Simulation summary

Within r2SCAN meta-GGA, Pt9AuSn2 (P4/mmm) is found to have an E_f of -0.2 eV atom⁻¹.
NbPd6Pt2 (C2/m) was studied in r2SCAN meta-GGA, where its computed SOC-corrected band gap equals 0.00 eV.
a rhombohedral Ni3S2(10-11)/cubic LaMg2(100) junction was studied in r2SCAN+rVV10, where its work of separation (WoS) equals 2.82 J/m2, its shortest nearest-neighbor distance across the interface equals 2.40 angstrom and its contact potential across the interface equals 1.78 eV.
Within r2SCAN+D3(BJ)-ATM, zinc metagermanate (Amm2) (uniaxial [010] strain of +2.4%) is found to have a strain-induced change in total energy of 5.267 meV atom⁻¹ and a stress along the uniaxial loading direction (positive for tension) of 5.059 GPa.
Within r2SCAN+rVV10, amorphous Ta59Sc23Ti13La5 oxide (remark: a learned potential made the glass) is found to have a k_min(300 K) in the Cahill-Pohl model of 0.87 W/m·K, a high-temperature k_min from the Cahill model of 0.96 W/m·K, a vL of 4.61 km/s and a shear-wave velocity VS of 2.47 km/s.
Within DFT-LDA, SrSi2 (P4/nmm) is found to have a V/N of 22 A^3/atom. Experiment gives SrSi2 (P4332) a volume of 23.04 Å³/atom (diffraction).
Within r2SCAN with HSE06 band edges, interstitial Si in NaCaSiO3(OH) (P21) is found to have an emission FWHM at 300 K for hole capture in charge state -2 of 0.79 eV.
The 99Ru Mössbauer spectrum of MnRuSi2 (Pmma) was studied in r2SCAN meta-GGA, where its Ru Mössbauer shift δ (w.r.t. Ru metal) equals -0.38 mm/s, its signed quadrupole coupling constant (QCC) of Ru equals -0.04 mm/s, its principal component of the electric field gradient at the ruthenium site equals -0.52 ×10²¹ V/m² and its asymmetry parameter of the electric field gradient at Ru equals 0.36.